Calculated properties

When K2UO3S [Immm] is calculated with r²SCAN, the ΔEf is -2.50 eV/atom. We ran r2SCAN+U on FeV2O6 [P42nm] and found that its shortest V–O bond length is 1.78 Å and its shortest Fe–O bond length is 1.97 Å. When YWB4 [Pbam] is calculated with r²SCAN, the temperature derivative of thermal pressure in the a direction at 300 K is 3.5 MPa/K, the ∂Pb/∂T at constant strain at 300 K is 3.6 MPa/K and the thermal pressure coefficient along the c axis at 300 K is 3.1 MPa/K. When C on N's site next to S on N's site in BN [F-43m] is calculated with r²SCAN, the ΔE relative to the closest pair (lowest found, q = 0, d = 3.61 Å) is 0.28 eV. We ran r2SCAN with HSE06 band edges on an iron-on-tin substitution in BaCu2SnS4 [P3121] (remark: further charges may be stable) and found that its number of unpaired spins in charge state 0 is 4 and its number of unpaired spins in charge state -1 is 5. We ran r²SCAN on LaScAs2 [R-3m] and found that its bare Drude plasma energy is 1.53 eV, its lowest plasmon excitation energy is 15.47 eV, its fraction of incident sunlight absorbed by an opaque specimen is 61 %, its visible transmittance T_vis at a film thickness of 10 nm is 37 %, its hyperbolic spectral bandwidth Δ(ħω) is 0.00 eV and its average interband ε₂ between 800 and 2500 nm is 9.0. When Sr4ScIn5 [P4/mmm] is calculated with r²SCAN, the n(Sc 3d) per atom summed over filled states is 1.7, the centroid of the occupied Sc 3d PDOS (EF = 0) is -1.51 eV, the n(In 5s) per atom summed over filled states is 1.5, the centroid of the occupied In 5s PDOS (EF = 0) is -5.26 eV, the n(In 5p) per atom summed over filled states is 2.6 and the centroid of the occupied In 5p PDOS (EF = 0) is -1.47 eV. When electrons in MgZnTe2 [P-4m2] is calculated with r2SCAN + SOC, the maximum power factor divided by relaxation time at 300 K is 4.1 ×10¹⁰ W/(m K² s), the maximum power factor divided by relaxation time at 600 K is 15 ×10¹⁰ W/(m K² s) and the maximum power factor divided by relaxation time at 900 K is 36 ×10¹⁰ W/(m K² s). When NiTeI2 [P21/m] is calculated with r2SCAN+U+rVV10 (remark: One compound that might be among its lowest competing phases, Ni23Te42 (from the Materials Project, space group P-1, with 65 atoms in its primitive cell), went uncalculated, so the energy above the hull may be too low), the convex hull distance ΔE_hull is 138 meV per atom. Measurements on TiCo2Ga (Fm-3m) find a net moment of 0.188 μB/atom. We ran GGA-PBEsol on L21 TiCo2Ga and found that its magnetic moment per atom is 0.25 μ_B/atom. We ran r2SCAN+rVV10 on Sn5Sb4Se [I4/mmm] and found that its EFG tensor eigenvalue Vzz for Se is 0.59 ×10²¹ V/m² and its Se quadrupolar asymmetry parameter ηQ is 0.00. We ran GGA-PBEsol on ordered Ba0.5Sr0.5Y2O4 [F-43m] and found that its effective mass of electrons is 0.44 m_e. We ran r²SCAN on LiHgAsO4 [Cmcm] and found that its ΔEf is -1.33 eV/atom. We ran r²SCAN on Ti2NbGa [Fm-3m] and found that its electron-phonon coupling strength λ is 0.456 and its electron mean free path (EMFP) at 300 K is 4.014 nm. When La2CoCu2 [C2/m] is calculated with r²SCAN, the maximum sphere-projected spin moment is 1.43 μ_B. We ran GGA-PBEsol on TaAsO5 [P4/nmm] and found that its average volume per atom is 12.8 Å3/atom. We ran r²SCAN on Sc4FeSb [C2/c] and found that its elastic modulus c44 is 36.9 GPa, its elastic modulus c55 is 28.0 GPa, its elastic modulus c66 is 12.3 GPa, its elastic modulus c15 is 20.0 GPa, its elastic modulus c25 is -2.0 GPa and its elastic modulus c35 is -8.4 GPa. We ran r²SCAN on BaMg2CoGa [P4/mmm] and found that its σ_abs/V for a small spherical nanoparticle in water at λ = 400–700 nm is 14 μm²/μm³ and its σ_abs/V for a small spherical nanoparticle in water at λ = 700–1350 nm is 5.4 μm²/μm³. When Mg2ScSbO6 [R3] is calculated with r²SCAN (remark: signs depend on the cell's orientation), the electro-optical coefficient r33 is 3.80 pm/V, the electro-optical coefficient r13 is -1.70 pm/V, the electro-optical coefficient r22 is -1.33 pm/V, the electro-optical coefficient r11 is 0.65 pm/V, the electro-optical coefficient r51 is -0.41 pm/V and the electro-optical coefficient r41 is 0.40 pm/V. When NbV2Te6 [C2/m] is calculated with r2SCAN+rVV10, the shortest V–Te bond length is 2.70 Å and the shortest Nb–Te bond length is 2.79 Å. We ran r2SCAN+rVV10 with HSE06 band edges on a CaI2/PtTe2 heterobilayer and found that its conduction band offset Ec(CaI2) − Ec(PtTe2) is 1.44 eV. When Dy2Cu(SO4)2(TeO3)2 [P-1] is calculated with r²SCAN, the shear modulus G is 36.7 GPa, the tensile modulus is 91.5 GPa, the Poisson's ratio σ is 0.25, the mass per unit volume is 5.54 g/cm^3, the bulk modulus of elasticity is 58.7 GPa and the universal elastic anisotropy index is 0.69. When SnGeSi4 [P3m1] is calculated with GGA-PBEsol (remark: without LO-TO splitting), the maximum zone-center phonon frequency (no LO-TO splitting) is 471 1/cm. When the (001) surface of ordered Mg0.5Hg0.25Cd0.25Se [I-42m] (Hg (out of HgCd) termination above 2 Se, from the bulk band edges) is calculated with HSE, the surface ionisation energy is 6.35 eV.